Simulation summary

When scheelite-type CaMoO4 [I41/a] is calculated with vdW-DF-cx, the computed band gap is 3.34 eV. In the lab, CaMoO4 (I41/a) shows a band gap of 4.76 eV (single crystal, optical absorption edge).
When InPSe2S2 [C2] is calculated with r²SCAN+rVV10, the distance to the next valence band is 0.59 eV.
We ran HSE06 + spin-orbit coupling on holes in Ba4As2S [I-42d] and found that its Seebeck coefficient at 900 K (doping 1e+18 per cm³) is 699 μV/K, its Seebeck coefficient at 900 K (doping 1e+19 per cm³) is 501 μV/K, its Seebeck coefficient at 900 K (doping 1e+20 per cm³) is 304 μV/K and its Seebeck coefficient at 900 K (doping 1e+21 per cm³) is 114 μV/K.
We ran r²SCAN+D4 on Ta5C4S2 [R-3m] and found that its bulk modulus is 114 GPa.
When CaPd2Al2 [I4/mmm] is calculated with r²SCAN, the energy of formation is -0.78 eV per atom.
We ran HISS+SOC on chalcopyrite ZnGeP2 [I-42d] (+1.12% shear strain between [100] and [001]) and found that its computed smallest direct gap is 2.288 eV. In experiments on unstrained ZnGeP2 (I-42d), the smallest direct gap is 2.39 eV (300 K, reflectance spectra).
When Ti4InSiN2 [P-6m2] is calculated with HSE (remark: without LO-TO splitting), the top optical phonon is 602 cm⁻¹.
When FeZnGe [Pmmm] is calculated with r²SCAN, the field gradient Vzz (Fe) is 2.60 ×10²¹ V/m², the field gradient's asymmetry (Fe) is 0.83, the field gradient Vzz (Zn) is 9.08 ×10²¹ V/m², the field gradient's asymmetry (Zn) is 0.44, the quadrupole coupling size (Zn) is 26.8 MHz and the highest NQR line (Zn) is 7.75 MHz.
When W3Si5B [Cmcm] is calculated with r²SCAN, the energy of formation is -0.24 eV per atom.
We ran r²SCAN on Sr4Cu [Pm-3m] and found that its mean interband ε2 from 800 to 2500 nm is 23.
When Cl replacing O in Cs2O2 (cesium peroxide) [Immm] (at the chemical potential limit most favorable to the defect) is calculated with r²SCAN+rVV10 with HSE06 band edges, the formation energy with Fermi level at valence band top (charge +1) is 2.30 eV, the formation energy with Fermi level at valence band top (charge 0) is 1.95 eV and the formation energy with Fermi level at valence band top (charge -1) is 3.25 eV.
We ran r²SCAN on Be3Zn3S5Se [P3m1] (-1% biaxial strain parallel to (0001)) and found that its static permittivity is 8.0.
When dilute-limit Sn incorporation in beta1-Cu3Al [Fm-3m] is calculated with r²SCAN (remark: it replaces Al; with a chemical potential of -0.61 eV for the replaced atom), the heat of solution from its element is 0.58 eV.
We ran HSE on alpha-cristobalite silica [P4_12_12] and found that its computed band gap is 7.50 eV. When SiO2 (phase not stated) is measured, the band gap is 8.8 eV (approximate value).
We ran r²SCAN on Cu2NiSi [I-4m2] and found that its bulk modulus is 192 GPa.
When Pr4N2Te3(101) [Pnma] (top layer 2 Te, then Te) is calculated with r²SCAN+rVV10 (remark: 4f levels left out), the tensile surface stress averaged over directions is 0.9 N/m.
We ran SCAN on Hf3Si5C8 [P3m1] (remark: doubtful: the smearing may have much effect on the result) and found that its hole mass (harmonic mean over directions) is 1.430 m_e.
We ran r²SCAN+rVV10 on Ag(111)/ZnWO4(010) (wolframite type) (remark: this method failed a lab check: a work of adhesion's change between two substrates) and found that its work of separation is 0.650 J/m², its work of adhesion (at most twice the metal's surface energy) is 0.650 J/m² and its contact angle is 118 degrees.
When Zr4TaAl3(210) [I4/mcm] is calculated with GGA-PBEsol, the work function is 4.07 eV.
When SnSbTeSe2 [P2_1/m] is calculated with r²SCAN+rVV10, the states at the Fermi level per eV per atom of its element (Sn 5s) is 0.29, the states at the Fermi level per eV per atom of its element (Sn 5p) is 0.065, the states at the Fermi level per eV per atom of its element (Sb 5s) is 0.10, the states at the Fermi level per eV per atom of its element (Sb 5p) is 0.12, the states at the Fermi level per eV per atom of its element (Te 5s) is 0.012 and the states at the Fermi level per eV per atom of its element (Te 5p) is 0.32.
When CdInF5 [C2/c] is calculated with r²SCAN, the hole mass (normal to the bc plane) is 0.82 m_e, the hole mass (along b) is 5.6 m_e and the hole mass (along c) is 14 m_e.
We ran r²SCAN on Ca2ScPd9 [P4/mmm] and found that its nearest neighbours (Pd–Pd) is 2.78 Å, its nearest neighbours (Sc–Pd) is 2.78 Å and its nearest neighbours (Ca–Pd) is 2.87 Å.
We ran HSE12 on Pd7Te [Fm-3m] and found that its density of states within about 0.2 eV of the Fermi level is 0.695 states/eV per atom.
We ran r²SCAN on Ca2RhPt3Si4 [P-4m2] and found that its electrons per atom (filled shells, Rh 4d) is 8.5, its band centre from the Fermi level (filled shells, Rh 4d) is -3.27 eV, its electrons per atom (filled shells, Pt 5d) is 9.0, its band centre from the Fermi level (filled shells, Pt 5d) is -4.60 eV, its electrons per atom (filled shells, Si 3p) is 3.0 and its band centre from the Fermi level (filled shells, Si 3p) is -4.10 eV.